{"formula": "cooperite (platinum(II) sulfide)", "case": "biaxial ε∥ = -2.4%, (110) plane", "xc": "HSE06 hybrid DFT", "theoretical min. direct gap [eV]": 1.954, "strain energy [meV per atom]": 10.93, "avg. in-plane stress (+ = tension) [GPa]": -3.889, "observed": "PtS (tetragonal, B17, P42/mmc): band gap = 0.64 eV (polycrystal, thermal gap, p-type)"}
{"formula": "MgZnSe2", "sg": "R-3m", "case": "-2.4% biaxial strain in the (10-10) plane", "xc": "ωB97X", "theoretical min. direct gap [eV]": 5.822}
{"formula": "lithium magnesium zinc antimonide Li₂MgZnSb₂", "sg": "#115", "xc": "LC-ωPBE", "theoretical min. direct gap [eV]": 5.232}
{"formula": "Mg6NAsBi2", "sg": "Fm-3m", "xc": "HSE06 hybrid DFT", "theoretical min. direct gap [eV]": 0.772}
{"formula": "lithium yttrium scandium sulfide Li₂YScS₄", "sg": "#10", "case": "same cell size and shape as Li₂YScSe₄", "xc": "HSE06 hybrid DFT", "theoretical min. direct gap [eV]": 3.045}
{"formula": "Sn2S3Te", "sg": "P-3m1", "case": "+1% biaxial strain in the (0001) plane", "xc": "DD-r²SCANH", "theoretical min. direct gap [eV]": 1.436}
{"formula": "Cd₅HgS₃Te₃", "sg": "#8", "case": "biaxial ε∥ = -0.8%, (001) plane", "xc": "M06-SX", "theoretical min. direct gap [eV]": 1.131}
{"formula": "CdAlAsSe", "sg": "#160", "case": "same cell size and shape as ZnAlAsSe", "xc": "GW (G0W0 from HSE06)", "theoretical min. direct gap [eV]": 3.051}
{"formula": "Cd2HgZnS4", "sg": "P3m1", "xc": "LMBJ", "theoretical min. direct gap [eV]": 1.944}
{"formula": "Ac2SeH4", "sg": "R-3m", "xc": "DSH", "theoretical min. direct gap [eV]": 3.975}
{"formula": "Ga₂AlPAs₂", "sg": "#119", "case": "biaxial ε∥ = +1.6%, (001) plane", "xc": "DD-r²SCANH", "theoretical min. direct gap [eV]": 1.968}
{"formula": "CaAl2S4", "sg": "I422", "case": "-1.6% uniaxial strain along [100]", "xc": "TASK", "theoretical min. direct gap [eV]": 4.927, "observed": "unstrained CaAl2S4 (Fddd): band gap = 4.83 eV (single crystal, 13 K, optical absorption)"}
{"formula": "Ga₂S₂Te", "sg": "#9", "case": "ε_[100] = +3%, uniaxial", "xc": "B1WC", "theoretical min. direct gap [eV]": 2.676}
{"formula": "magnesium mercury zinc telluride MgHg₂Zn₃Te₆", "sg": "#156", "case": "biaxial ε∥ = -3.6%, (101̄0) plane", "xc": "r2SCAN meta-GGA", "theoretical min. direct gap [eV]": 0.708}
{"formula": "CdZn₄Se₄Te", "sg": "#160", "xc": "HSE06 hybrid DFT", "theoretical min. direct gap [eV]": 0.694}
{"formula": "molybdenum diselenide (MoSe₂)", "sg": "#187", "case": "at 2 gigapascals", "xc": "HSE06 hybrid DFT", "theoretical min. direct gap [eV]": 1.899, "direction-averaged hole mass mh (harmonic mean) [mₑ]": 0.875, "50th-percentile optical transition energy [eV]": 4.308, "observed": "MoSe2 (P63/mmc) at ambient pressure: smallest direct gap = 1.54 eV (spectroscopic ellipsometry); MoSe2 (phase not stated): hole mass = 0.67 m_e (monolayer, spin-resolved, lighter of two spin-split valence bands)"}